r2SCAN run on Ta₂ZnC (space group P6₃/mmc) finished: V/N = 14 Å^3/atom
PBE+D3(BJ) run on GeSiC2 (space group P-6m2), +1% uniaxial strain along [0001], other dimensions held finished: lowest ω_opt(Γ) (< 0 if imaginary) = 47.98 1/cm, mean high-frequency relative permittivity = 9.007, mean long-wavelength refractive index = 3.001
PET-OMAD-S+D3(BJ) (machine-learned potential) run on half-Heusler lithium zinc nitride, (111) in-plane biaxial strain of +1.5% finished: V/N = 9 Å^3/atom [lab value: unstrained LiZnN (F-43m): volume 9.67 Å³/atom (diffraction)]
r2SCAN+rVV10 run on CdIn₂Te₃Se (space group P1) finished: me* = 0.15 m₀
LDA run on PbBi₂Te₄ (space group R3m), freestanding sheet, 1 ML finished: cleavage energy Ecl = 0.4 J/m2
PBEsol, fully quasi-harmonic run on CuAu-type MgIn finished: mean linear thermal expansion coefficient at room temperature (full QHA, PBEsol) = 31.1 ppm/°C
r2SCAN run on 3C-SiC (space group F-43m), +1.5% uniaxial strain along [111] finished: V/N = 11 Å^3/atom [lab value: unstrained SiC (F-43m): volume 10.35 Å³/atom (diffraction)]
r2SCAN+rVV10 run on Zn₂(BO₃)(OH) (space group P2₁) finished: formation energy from the elements = -1.9 eV atom⁻¹ [lab value: formation enthalpy -3030 kJ/mol for Zn4B2H2O8 (powder, solution calorimetry in hydrochloric acid)]
PBEsol run on zinc-blende InP (space group F-43m) finished: mean phonon thermal conductivity κph at a temperature of 300 K = 66.41 W/mK, Tr(κL)/3 at room temperature with zero isotopic mass variance = 67.16 W/mK [lab value: thermal conductivity 70 W/(m K) (zincblende, 298 K)]
HSE06 run on BaCu₃InS₄ (space group Ama2) finished: V/N = 21 Å^3/atom
r2SCAN run on Ni₂Fe(CN)₆ (space group P-31m) finished: V/N = 12 Å^3/atom
PBE run on ordered EuBr₀.₅Cl₁.₅ (space group Pmn2₁) finished: ρ = 5.05 g/cc, energy above the convex hull of competing phases = 17 meV per atom, cohesive energy per atom = 3.90 eV atom⁻¹